compound & space group & case & method & remark & result & experiment \\
\hline
ZrNBr & - & sheet, two layers, turned 180°, Br over Br & PBE+D3(BJ) & - & calculated E$_{g}$^dir 2.009 eV & - \\
scandium gallium aluminum nitride (ScGaAl$_{2}$N$_{4}$) & P$\bar{4}$2m & (001) biaxial strain, ε = +1.2% & MACE-MPA-0 (machine-learned potential) & - & cell volume per atom 12.0 A^3/atom & - \\
orthorhombic GeS & Pnma & sheet, 2 layers & rev-vdW-DF2 & doubtful & energy of cleavage 0.50 J/m² & - \\
ZrSiC$_{2}$ & P3m1 & - & DFT-PBEsol & - & lowest zone-centre optic mode frequency (negative when imaginary) 167.7 cm⁻¹; average lattice thermal conductivity at 300 K 35.63 W m-1 K-1; in-plane (⊥ c) lattice thermal conductivity at 300 K 42.94 W m-1 K-1; c-axis lattice thermal conductivity at 300 K 20.99 W m-1 K-1; average κ$_{L}$ at 300 K (isotopically pure) 37.60 W m-1 K-1 & - \\
CsCl-type potassium iodide & - & - & DFT-PBEsol & - & elastic tensor component C$_{44}$ 4.12 GPa; Poisson's ratio (Hill) 0.288; speed of sound (longitudinal, polycrystalline) 2.587 km s⁻¹; polycrystalline shear wave velocity 1.412 km s⁻¹; Θ$_{D}$ (elastic) 139.6 K & KI (NaCl structure, Fm-3m): transverse speed of sound = 1.371 km/s (polycrystal, derived from elastic constants and density, VRH average); KI (rock salt, Fm-3m): Poisson's ratio = 0.283 (single crystal, 300 K, Hill average of single-crystal constants, ultrasonic pulse), longitudinal speed of sound = 2.536 km/s (single crystal, 295 K, Hill average of single-crystal constants, ultrasonic pulse); KI (rocksalt, Fm-3m): Debye temperature = 132 K (calorimetric, low-temperature limit) \\
NaNCO & R3m & -2% biaxial strain in the (11-20) plane & DFT-r2SCAN & - & cell volume per atom 13.5 A^3/atom & unstrained NaNCO (R3m): volume = 13.93 Å³/atom (diffraction) \\
potassium lithium fluoride (KLiF$_{2}$) & C2/c & - & DFT-r2SCAN & - & magnetization M 0.00 μB/atom & - \\
titanium vanadium molybdenum boride (TiVMoB$_{7}$) & P2/m & - & DFT-r2SCAN & - & ρ 5.23 g/cc; E$_{compound}$ − E$_{competing}$ phases 64 meV per atom; cohesive energy 6.47 eV atom⁻¹; D(E$_{F}$) 0.23 per eV per atom & - \\
barium tin telluride (Ba$_{2}$SnTe$_{4}$) & Fd$\bar{3}$m & - & DFT-r2SCAN & - & cell volume per atom 44.5 A^3/atom & - \\
BOF (boron oxyfluoride) & Pmn2$_{1}$ & - & DFT-r2SCAN & - & ρ 2.80 g/cc; cohesive energy 6.03 eV atom⁻¹ & - \\
Si (silicon) & - & - & DFT-PBE & - & bulk modulus B$_{0}$ 89 GPa & bulk modulus = 99 GPa (diamond) \\
Ti-Re-Tc compound TiReTc & P$\bar{3}$m1 & wavelength: 633, thickness: 10 & PBEsol, for the best-conducting or the mean polarisation & above a zero of ε1 at 0.65 eV that is too damped to count & energy of the lowest-lying plasmon mode for the most conducting or the mean polarization 10.55 eV & - \\